LaTaO4 [Cmc21], -3% uniaxial strain along [100] | r2SCAN | unit cell dimension a 3.837 Å | b 14.76 Å | unit cell dimension c 5.762 Å | mass per unit volume 7.816 g/cm3 | mean nearest-neighbour distance 2.018 Å | shortest Ta–X distance (X in the first shell) 1.891 Å [measured: LaTaO4 (Cmc21): a = 3.935, b = 14.757, c = 5.633 Å (diffraction, on the paper's own axes)]